{"compound": "Ca3Pt2Si4", "space_group": "C2/m", "method": "DFT (r2SCAN)", "interband ε2 (3 eV)": 8.6, "interband ε2 (5 eV)": 6.4}
{"compound": "SmAgUO5", "space_group": "P21/c", "method": "DFT (r2SCAN)", "density [g/cm³]": 8.00, "energy above competing phases [meV/atom]": 46}
{"compound": "Tl3K2RbI6", "space_group": "#12", "method": "r²SCAN+rVV10 shifted to the HSE06 gap", "onset of direct absorption at 1 per μm [eV]": 4.01, "theoretical onset above band gap [eV]": 0.24, "onset of direct absorption at 10 per μm [eV]": 4.50, "direct absorption at 589 nm [per μm]": 0.00, "efficiency of an ideal solar cell 0.5 μm thick by direct absorption [%]": 0.1}
{"compound": "Zn3CdS4", "space_group": "#160", "system": "at 0.5 GPa", "method": "SevenNet-0 (machine-learned potential)", "lowest optical phonon at the zone centre (negative if imaginary) [cm⁻¹]": 44.38}
{"compound": "Pt3CeB", "space_group": "#99", "method": "DFT (r2SCAN)", "formation energy [eV/atom]": -0.97}
{"compound": "film of CoSi2(111) on MgO2H2(0001)", "method": "r²SCAN+rVV10", "remark": "this method failed a lab check: work of separation", "work of separation [J/m²]": 0.352}
{"compound": "FeMg3O4", "space_group": "#65", "method": "DFT (r2SCAN)", "remark": "not the ground state; doubtful", "mean electron effective mass [m_e]": 4.04}
{"compound": "monoclinic vanadium trioxide", "method": "r²SCAN+U", "mean electron effective mass [m_e]": 2.10}
{"compound": "Pt3Ta", "space_group": "#221", "system": "-2% (110) biaxial strain", "method": "WC", "density of states within about 0.2 eV of the Fermi level [states/eV per atom]": 1.118, "mean Fermi velocity [10⁵ m/s]": 2.626, "energy relative to the unstrained cell [meV/atom]": 11.20, "mean in-plane stress, positive in tension [GPa]": -5.234}
{"compound": "gamma2-Zn3Au", "system": "neutral Zn vacancy, at the Zn-rich extreme", "method": "DFT (r2SCAN)", "formation energy [eV]": 0.24}
{"compound": "Pd4BaO8", "space_group": "#166", "method": "DFT (r2SCAN)", "nearest neighbours (Pd–O) [Å]": 2.02, "nearest neighbours (Ba–O) [Å]": 2.71}
{"compound": "Al2ZrZn3Ir6", "space_group": "#71", "system": "+1.5% (100) biaxial strain", "method": "DFT-PBEsol", "theoretical band gap [eV]": 0.00}
{"compound": "high quartz (silicon dioxide)", "system": "electron transport", "method": "HSE06 with spin–orbit coupling", "highest power factor over relaxation time (300 K) [×10¹⁰ W/(m K² s)]": 3.0, "highest power factor over relaxation time (600 K) [×10¹⁰ W/(m K² s)]": 8.5, "highest power factor over relaxation time (900 K) [×10¹⁰ W/(m K² s)]": 15}
{"compound": "anatase titania", "experiment": "volume = 11.36 Å³/atom (diffraction)", "method": "SCAN", "volume [Å³/atom]": 11.3}
{"compound": "Sr2KAtO6", "space_group": "#148", "method": "r²SCAN shifted to the HSE06 gap", "refractive index at long wavelengths": 1.83, "electronic permittivity": 3.36, "refractive index at 589 nm": 1.88, "birefringence at long wavelengths": 0.014, "birefringence at 589 nm": 0.017, "Abbe number": 24}
{"compound": "PtPd2Ni2", "space_group": "#71", "method": "DFT (r2SCAN)", "field gradient Vzz (Ni) [×10²¹ V/m²]": 4.60, "field gradient's asymmetry (Ni)": 0.34, "quadrupole coupling size (Ni) [MHz]": 18.0, "highest NQR line (Ni) [MHz]": 9.18, "field gradient Vzz (Pd) [×10²¹ V/m²]": -0.87}
{"compound": "Ta3Mg5N8", "space_group": "#166", "method": "DFT (r2SCAN)", "surface energy of the lowest termination of the easiest face at the N-rich limit [J/m²]": 1.20, "work function of the lowest termination of the easiest face at the N-rich limit [eV]": 2.84}
{"compound": "BiY3O6", "space_group": "#148", "method": "AM05", "remark": "doubtful: it includes the strain energy of another functional's geometry", "formation energy [eV/atom]": -2.90}
{"compound": "NpLiSeS", "space_group": "#160", "method": "r²SCAN shifted to the HSE06 gap", "theoretical onset above band gap [eV]": 0.33, "onset of direct absorption at 10 per μm [eV]": 1.60, "direct absorption at 589 nm [per μm]": 25, "efficiency of an ideal solar cell 0.5 μm thick by direct absorption [%]": 23.2}
{"compound": "orthorhombic BiSbSe3", "method": "r²SCAN+rVV10", "elastic constant (C11) [GPa]": 31.6, "elastic constant (C12) [GPa]": 18.1, "elastic constant (C13) [GPa]": 17.1, "elastic constant (C22) [GPa]": 78.9, "elastic constant (C23) [GPa]": 26.0, "elastic constant (C33) [GPa]": 63.8}
{"compound": "C22H28MnN4O6", "space_group": "#2", "method": "r²SCAN+rVV10", "Curie Weiss temperature [K]": -0.79}
{"compound": "Rh4CoV4", "space_group": "#139", "method": "DFT (r2SCAN)", "volume [Å³/atom]": 13.2}
{"compound": "PaCo2Ni", "space_group": "P4/mmm", "method": "DFT (r2SCAN)", "net magnetic moment [μB/atom]": 0.16}
{"compound": "MgAl2Se4 on HfSSe", "method": "r²SCAN+rVV10 with HSE06 band edges", "remark": "unreliable, as it has next to no gap", "electron barrier from the lower sheet into the upper [eV]": 1.51}